We ran r2SCAN on Y2Co2Te (space group P63/mmc) and found that its shear modulus G is 42.9 GPa, its elastic modulus (E) is 110 GPa, its Poisson's ratio σ is 0.28, its density is 6.29 g/cm³, its bulk modulus B is 82.6 GPa and its universal anisotropy is 0.03.

When Ba2CaSb2 (space group P21/c) is calculated with r2SCAN+rVV10, the shear modulus G is 11.8 GPa, the elastic modulus (E) is 31.1 GPa, the Poisson's ratio σ is 0.32, the density is 4.49 g/cm³, the bulk modulus B is 28.6 GPa and the universal anisotropy is 0.43.

When beta-PbO2 (space group P42/mnm) is calculated with r2SCAN, the shear modulus G is 49 GPa.

We ran r2SCAN+U on Ti2VO4 (space group C2/c) and found that its shear modulus G is 53 GPa and its elastic modulus (E) is 144 GPa.

When Nb2O5 (C2/c) is measured, the density is 5.29 g/cm³ (B, X-ray). When Nb2O5 (P2/m) is measured, the shear modulus is 58.5 GPa (polycrystal, 295 K, sonic resonance) and the Poisson's ratio is 0.32 (polycrystal, 295 K, sonic resonance). When Nb2O5 (phase not stated) is measured, the Young's modulus is 150 GPa (ceramic, 293 K, hot pressed, approximate value). When B-Nb2O5 (space group C2/c) is calculated with r2SCAN, the shear modulus G is 63.5 GPa, the elastic modulus (E) is 162 GPa, the Poisson's ratio σ is 0.28, the density is 5.22 g/cm³, the bulk modulus B is 110 GPa and the universal anisotropy is 0.79.

We ran r2SCAN on Zr2Zn3Al (space group R-3m) and found that its shear modulus G is 75 GPa and its elastic modulus (E) is 185 GPa.

We ran r2SCAN on Y3Sc4Pt4 (space group Immm) and found that its shear modulus G is 20.9 GPa, its elastic modulus (E) is 58.6 GPa, its Poisson's ratio σ is 0.40, its density is 8.39 g/cm³, its bulk modulus B is 98.3 GPa and its universal anisotropy is 0.63.

We ran r2SCAN on Ca6TaO8 (space group Fm-3m) and found that its shear modulus G is 72.6 GPa, its elastic modulus (E) is 179 GPa, its Poisson's ratio σ is 0.23, its density is 4.28 g/cm³, its bulk modulus B is 110 GPa and its universal anisotropy is 0.01.

We ran r2SCAN on Pd6AgZn (space group P4/mmm) and found that its shear modulus G is 39.2 GPa, its elastic modulus (E) is 109 GPa, its Poisson's ratio σ is 0.39, its density is 11.3 g/cm³, its bulk modulus B is 165 GPa and its universal anisotropy is 1.9.

In the lab, Ba2TiSi2O8 (P4bm) shows a shear modulus of 43.3 GPa (fresnoite, 298 K, isotropic average). We ran r2SCAN on Ba2TiSi2O8 (space group P4bm) and found that its shear modulus G is 41 GPa and its elastic modulus (E) is 106 GPa.

We ran r2SCAN on MgRh2In2 (space group Imma) and found that its shear modulus G is 55.8 GPa, its elastic modulus (E) is 141 GPa, its Poisson's ratio σ is 0.27, its density is 8.13 g/cm³, its bulk modulus B is 99.5 GPa and its universal anisotropy is 0.43.

We ran r2SCAN on Lu4IrCd (space group F-43m) and found that its shear modulus G is 27 GPa and its elastic modulus (E) is 72 GPa.

We ran r2SCAN on Zr4As3 (space group I-43d) and found that its shear modulus G is 64.9 GPa, its elastic modulus (E) is 168 GPa, its Poisson's ratio σ is 0.29, its density is 7.20 g/cm³, its bulk modulus B is 135 GPa and its universal anisotropy is 0.85.

When UReB4 (space group Cmmm) is calculated with r2SCAN, the shear modulus G is 219 GPa, the elastic modulus (E) is 511 GPa, the Poisson's ratio σ is 0.17, the density is 12.6 g/cm³, the bulk modulus B is 254 GPa and the universal anisotropy is 0.12.

Experimentally, MnAl (τ (L1_0), P4/mmm) has a density of 5.2 g/cm³. When L10 manganese aluminum is calculated with r2SCAN, the shear modulus G is 82.7 GPa, the elastic modulus (E) is 193 GPa, the Poisson's ratio σ is 0.17, the density is 4.90 g/cm³, the bulk modulus B is 94.7 GPa and the universal anisotropy is 1.3.

When La7GeP5 (space group Cmcm) is calculated with r2SCAN+rVV10, the shear modulus G is 35 GPa and the elastic modulus (E) is 90 GPa.